Q: What does vdW-DF-cx give for Ti4IrAu (space group P4/mmm, no. 123)?
A: The theoretical energy band gap is 0.00 eV.

Task: estimate the DFT (r2SCAN) result for Rb2SiH6 (space group Fm-3m, no. 225).
Answer: theoretical energy band gap 2.59 eV

Task: estimate the hybrid DFT (HSE06) result for Cs3Tb3NpS8 (space group R-3m, no. 166) (remark: 4f levels left out).
Answer: theoretical energy band gap 2.91 eV

Q: What does hybrid DFT (HSE06) give for Cu4Si (space group I4/m, no. 87) (uniaxial strain ε = +2.25% along [001])?
A: The theoretical energy band gap is 0.00 eV.

Q: What does hybrid DFT (HSE06) give for SrLaAuSe2S (space group Cmcm, no. 63)?
A: The theoretical energy band gap is 2.09 eV.

Task: estimate the hybrid DFT (HSE06) result for LiAg3Ir4(SO4)8 (space group C2/m).
Answer: theoretical energy band gap 3.60 eV

Q: What does r2SCAN+rVV10 give for Y8GeTe3S3 (space group R-3m, no. 166)?
A: The theoretical energy band gap is 0.00 eV.

Q: What does hybrid DFT (HSE06) give for a random alloy of C0.931Si0.069 (space group Fd-3m)?
A: The theoretical energy band gap is 4.08 eV.

Task: estimate the r2SCAN+D3(BJ) result for V2TeSe6 (space group P-31m, no. 162) (using the Sn2TeSe6 cell parameters).
Answer: theoretical energy band gap 0.00 eV

Q: What does vdW-DF3-opt2 give for La4PdPtN4 (space group Cmmm, no. 65)?
A: The theoretical energy band gap is 0.00 eV.

Task: estimate the hybrid DFT (HSE06) result for PmSmHo2N4 (space group P2/m, no. 10) (remark: 4f levels left out).
Answer: theoretical energy band gap 0.71 eV

Q: What does hybrid DFT (HSE06) give for Mg6V2O9 (space group P-31m, no. 162)?
A: The theoretical energy band gap is 2.86 eV.

Q: What does DD-RSH-CAM give for orthorhombic perovskite potassium niobium oxide (-1.2% isotropic strain within the (001) plane)?
A: The theoretical energy band gap is 4.47 eV.

Task: estimate the hybrid DFT (HSE06) result for LaMnNP (space group P4/nmm) (+1.5% biaxial strain in the (001) plane).
Answer: theoretical energy band gap 0.00 eV

In experiments on Li2Ga2GeS6 (Fdd2), the band gap is 3.36 eV (orthorhombic, approximate value).
Task: estimate the hybrid DFT (HSE06) result for Li2Ga2GeS6 (space group Fdd2, no. 43).
Answer: theoretical energy band gap 3.74 eV

In the lab, BiO2 (C2/c) shows a band gap of 2.0 eV (powder).
Q: What does hybrid DFT (HSE06) give for BiO2 (bismuth tetroxide) (space group C2/c, no. 15)?
A: The theoretical energy band gap is 2.35 eV.

Task: estimate the DFT (r2SCAN) result for TiFe2Al5 (space group I4/mmm).
Answer: theoretical energy band gap 0.00 eV

Task: estimate the hybrid DFT (HSE06) result for DyY3N4 (space group Pm-3m, no. 221) (remark: 4f levels left out).
Answer: theoretical energy band gap 1.03 eV

Q: What does rSCAN give for RbK2LaI6 (space group R3)?
A: The theoretical energy band gap is 3.72 eV.

Q: What does hybrid DFT (HSE06) give for Mg2Pd8Si (space group Immm, no. 71)?
A: The theoretical energy band gap is 0.00 eV.

Q: What does hybrid DFT (HSE06) give for InCl (indium(I) chloride) (space group Cmcm, no. 63)?
A: The theoretical energy band gap is 1.44 eV.

Measurements on Cu2S (phase not stated) find a band gap of 1.2 eV (0 K).
Task: estimate the DFT (r2SCAN) result for tetragonal chalcocite (cuprous sulfide).
Answer: theoretical energy band gap 0.89 eV

Q: What does DFT (r2SCAN) give for CaRuIrB2 (space group I-4m2, no. 119)?
A: The theoretical energy band gap is 0.00 eV.

Task: estimate the hybrid DFT (HSE06) result for Ag5Mg (space group R32, no. 155).
Answer: theoretical energy band gap 0.00 eV

Task: estimate the hybrid DFT (HSE06) result for La2OTe2 (space group Ibam, no. 72).
Answer: theoretical energy band gap 0.82 eV

Q: What does hybrid DFT (HSE06) give for ZnTiV(PO4)3 (space group Cc, no. 9)?
A: The theoretical energy band gap is 2.58 eV.

Q: What does DFT (r2SCAN) give for TaRuZn (space group Cmcm, no. 63)?
A: The theoretical energy band gap is 0.00 eV.

Task: estimate the hybrid DFT (HSE06) result for TiNb5Al2C4 (space group P3m1, no. 156).
Answer: theoretical energy band gap 0.00 eV

Task: estimate the hybrid DFT (HSE06) result for CaTiVO5 (space group C2/c, no. 15).
Answer: theoretical energy band gap 1.76 eV

Q: What does hybrid DFT (HSE06) give for zinc-blende Sn0.5Ge0.5?
A: The theoretical energy band gap is 0.00 eV.

Q: What does hybrid DFT (HSE06) give for CaInNpCl6 (space group P-31c, no. 163)?
A: The theoretical energy band gap is 3.83 eV.

Task: estimate the hybrid DFT (HSE06) result for Ti3Pd3GeSi2 (space group P-62m, no. 189).
Answer: theoretical energy band gap 0.00 eV